Calculated properties

Calculations on PbMn2ZrO6 (space group #26) with r2SCAN+rVV10 yield a formation enthalpy of -2.39 eV/atom.
With r²SCAN, we obtain for Rb2ZrO3 (space group #12) a formation enthalpy of -2.57 eV/atom.
With revPBE, we obtain for VWC (space group Pmn21) (remark: doubtful: it includes the strain energy of another functional's geometry) a formation enthalpy of -0.35 eV/atom.
Calculations on CsCdP (space group #129) with r2SCAN+rVV10 yield a formation enthalpy of -0.49 eV/atom.
With r²SCAN, we obtain for Hg2O (space group C2/c) a formation enthalpy of -0.24 eV/atom.
Calculations on CaAg2Tl (space group #51) with r²SCAN yield a formation enthalpy of -0.25 eV/atom.
With r2SCAN+rVV10, we obtain for LiDySe2 (space group #166) a formation enthalpy of -1.96 eV/atom.
Calculations on CrGe (space group #62) (no spin) with r²SCAN yield a formation enthalpy of 0.27 eV/atom.
With r²SCAN, we obtain for RbBr2F (space group #123) a formation enthalpy of -1.47 eV/atom.
With GGA-PBE, we obtain for In3PAs2 (space group #5) (C2 order with 50% unlike pairs) a formation enthalpy of -0.24 eV/atom.
With r2SCAN+rVV10, we obtain for AlSbO4 (space group #18) a formation enthalpy of -2.35 eV/atom.
With r2SCAN+rVV10, we obtain for SrSn2Cl6 (space group #143) a formation enthalpy of -1.76 eV/atom.
With GGA-PBE, we obtain for CrWO4 (space group #12) a formation enthalpy of -2.04 eV/atom.
With PET-OMAD-S (machine-learned potential), we obtain for ordered Hf0.25Zr0.75Si2 (space group #38) a formation enthalpy of -0.74 eV/atom.
With PET-OMat-S (machine-learned potential), we obtain for NbRuAl2 (space group #119) a formation enthalpy of -0.35 eV/atom.
With GGA-PBE, we obtain for Mn4Co4NiSn (space group R-3m) a formation enthalpy of -0.03 eV/atom.
Calculations on Rb2PbF6 (space group #164) with r²SCAN yield a formation enthalpy of -2.64 eV/atom.
Calculations on CoNi4Zn2Al3 (space group #123) with r²SCAN yield a formation enthalpy of -0.48 eV/atom.
Calculations on LiPF6 (space group Cmc21) with r²SCAN yield a formation enthalpy of -2.92 eV/atom. Experimentally, LiPF6 (R-3) has a formation enthalpy of -2296 kJ/mol (298.15 K).
Calculations on Mn7Cl12 (space group #1) with r²SCAN yield a formation enthalpy of -1.38 eV/atom.
With r²SCAN, we obtain for ordered Ba0.875Ca0.125 (space group #229) a formation enthalpy of 0.01 eV/atom.
Calculations on Na2UTiO6 (space group #14) with r²SCAN yield a formation enthalpy of -2.95 eV/atom.
With r²SCAN, we obtain for RbAg3Br4 (space group Pm-3m) (remark: doubtful: it includes the strain energy of another functional's geometry) a formation enthalpy of -0.78 eV/atom.
Calculations on NaInTe (space group Cmcm) with r2SCAN+rVV10 yield a formation enthalpy of -0.71 eV/atom.
Calculations on NaLaCd2O4 (space group P2/m) with HSE yield a formation enthalpy of -1.84 eV/atom.
With GGA-PBEsol, we obtain for IrCu (space group #187) a formation enthalpy of 0.15 eV/atom.
With r²SCAN, we obtain for Rb2NaIrF6 (space group #225) a formation enthalpy of -2.55 eV/atom.
With GGA-PBE, we obtain for TiAgRu2 (space group #119) a formation enthalpy of 0.08 eV/atom.
Calculations on La4O4SeS (space group C2/m) with GGA-PBE yield a formation enthalpy of -3.12 eV/atom.
Calculations on Al2PN (space group #160) with GGA-PBEsol yield a formation enthalpy of -0.70 eV/atom.
With r2SCAN+U, we obtain for NaMnFeF7 (space group #9) a formation enthalpy of -2.77 eV/atom.
Calculations on CsNaO (space group #31) with r2SCAN+rVV10 yield a formation enthalpy of -1.22 eV/atom.